Computed values

CsAgSeBr6 (space group P312)
functional: r2SCAN+rVV10
energy of formation: -0.59 eV/atom

trigonal BaSr2Bi2 (space group P-3m1, No. 164), conduction electrons
functional: HSE06 + spin-orbit coupling
Seebeck coefficient at 300 K (doping 1e+18 per cm³): -236 μV/K
Seebeck coefficient at 300 K (doping 1e+19 per cm³): -117 μV/K
Seebeck coefficient at 300 K (doping 1e+20 per cm³): -106 μV/K
Seebeck coefficient at 300 K (doping 1e+21 per cm³): -47 μV/K

tetragonal Ca4SnAs (space group P4/mmm, No. 123)
functional: r2SCAN meta-GGA
field gradient Vzz (Ca): -1.10 ×10²¹ V/m²
field gradient's asymmetry (Ca): 0.68
quadrupole coupling size (Ca): 1.09 MHz
highest NQR line (Ca): 0.222 MHz
field gradient Vzz (Sn): 2.24 ×10²¹ V/m²
field gradient's asymmetry (Sn): 0.00

tetragonal Ti2Mn2Ir2GaAl (space group P-4m2, No. 115)
functional: DFT-LDA
theoretical band gap: 0.00 eV

YCo2NiZn2 (space group Cmmm), (110) surface
functional: r2SCAN meta-GGA
surface energy: 1.48 J/m2

monoclinic C13H16FNO (space group P2_1, No. 4)
functional: r2SCAN+rVV10
energy above hull: 151 meV/atom
cohesive energy: 4.80 eV/atom
density: 1.37 g/cm³

tetragonal La2Rh4Sb3Te (space group P-4m2, No. 115)
functional: r2SCAN meta-GGA
energy of formation: -0.92 eV/atom

V3Ga2N (space group P4132)
functional: r2SCAN meta-GGA
field gradient Vzz (V): 5.29 ×10²¹ V/m²
field gradient's asymmetry (V): 0.59
quadrupole coupling size (V): 6.65 MHz
highest NQR line (V): 1.37 MHz
field gradient Vzz (Ga): -4.11 ×10²¹ V/m²
field gradient's asymmetry (Ga): 0.00

hexagonal WC(10-10) deposited on orthorhombic LiC(101), fit 3
functional: r2SCAN+rVV10
shortest distance across: 2.58 Å
interface dipole: 0.361 eV

M-yttrium tantalate (space group C2/c, No. 15)
functional: DFT (PBEsol)
volume: 12.1 Å³/atom
lab value: YTaO4 (P2/c): volume 12.21 Å³/atom (diffraction)

monoclinic K2Pb3Cl8 (space group C2/m, No. 12)
functional: r2SCAN+rVV10
energy above hull: 71 meV/atom
cohesive energy: 3.33 eV/atom
density: 3.68 g/cm³
formation energy with spin-orbit coupling: -1.592 eV/atom

Ba3LaIrO6 (space group R-3c), at 300 K
functional: r2SCAN meta-GGA
frequency below which heat is carried in 100 nm grains (50%): 64 cm-1
frequency below which heat is carried in 100 nm grains (90%): 148 cm-1